Calculated properties

With DFT-HSE06, we obtain for Cs2TiI6O18 (space group R-3) a calculated band gap of 4.05 eV.
Calculations on a-C-B (47 at.% B, balance C, ρ = 2.710 g/cm³) with r²SCAN+rVV10 (remark: a learned potential made the glass; this method failed its lab check; its conductivities tend to be low) yield a Allen-Feldman thermal conductivity at 300 K of 1.95 W/(m K) and a thermal diffusivity at 300 K of 0.789 mm²/s.
Calculations on InAlSe2 (space group P4/mmm) with DFT-r2SCAN yield a density of 5.428 g/cm³, a mean distance to the nearest neighbour of 2.831 Å, a mean distance from In to its 6 nearest neighbours of 2.841 Å and a mean distance from Al to its 6 nearest neighbours of 2.841 Å.
Calculations on Au8Fe (space group I4/mmm) with DFT-r2SCAN yield a states at the Fermi level of 0.40 per eV per atom.
With DFT-r2SCAN, we obtain for ScBiF6 (space group R-3) an isochoric specific heat at 298 K of 0.477 J/(g K).
With DFT-r2SCAN, we obtain for SnCu2La (space group Pmmn) a field gradient Vzz (La) of 1.92 ×10²¹ V/m², a field gradient's asymmetry (La) of 0.76, a quadrupole coupling size (La) of 9.58 MHz, a highest NQR line (La) of 1.93 MHz, a field gradient Vzz (Cu) of 5.29 ×10²¹ V/m² and a field gradient's asymmetry (Cu) of 0.18.
With DFT-r2SCAN, we obtain for Ba2Sr8Mg (space group C2/m) a mean Bader charge (Ba) of 0.60 e, a mean Bader charge (Sr) of 0.06 e and a mean Bader charge (Mg) of -1.69 e.
Calculations on Lu substituting for Sc in a sheet of ScOBr (1 in 8) with DFT-HSE06 (remark: doubtful) yield an ionization energy of 8.06 eV.
With DFT-HSE06, we obtain for Cu3(PO4)2 (copper phosphate) (space group P-3m1) a sizes of the largest moments within atomic spheres (Cu) of 0.75 μB and a sizes of the largest moments within atomic spheres (O) of 0.11 μB. Experiment gives Cu3(PO4)2 (P-1) an ordered moment of 0.68 μB (for Cu).
Calculations on K2TbTmS4 (space group P2/m) with DFT-HSE06 (remark: 4f levels left out) yield a calculated band gap of 3.22 eV.
With r²SCAN+rVV10, we obtain for C6H4BO2Br (space group C2/c) an electron mass (along b) of 1.2 m_e, an electron mass (at 23° from the normal to the ab plane) of 1.6 m_e and an electron mass (along [10−1]) of 4.9 m_e.
Calculations on V32N3 (space group P2/m) with DFT-r2SCAN (remark: metallic, and in good metals electrons carry most of the heat) yield a bulk over shear modulus of 3.65, a longitudinal sound speed of 6.71 km/s, a transverse sound speed of 3.01 km/s, a mean sound speed of 3.39 km/s, a Debye temperature of 434 K and a minimum lattice thermal conductivity of 1.3 W/(m K).
With r²SCAN+U shifted to the HSE06 gap, we obtain for FeNa5F8 (space group Cmmm) a refractive index at 589 nm (along a) of 1.36, a refractive index at 589 nm (along b) of 1.35 and a refractive index at 589 nm (along c) of 1.37.
Calculations on ZnCuCa2 (space group Amm2) with DFT-r2SCAN yield a states at the Fermi level per eV per atom of its element (Ca 3d) of 0.58, a states at the Fermi level per eV per atom of its element (Cu 3d) of 0.059 and a states at the Fermi level per eV per atom of its element (Zn 3d) of 0.006.
Calculations on Sc2CsCl7 (space group P2_1/m) with r²SCAN+rVV10 yield a hole mass (along a) of 4.8 m_e, a hole mass (along c) of 12 m_e and a hole mass (along b) of 48 m_e.
With DFT-r2SCAN, we obtain for Rh2ScSi2 (space group I4/mmm) a bulk modulus of 177 GPa.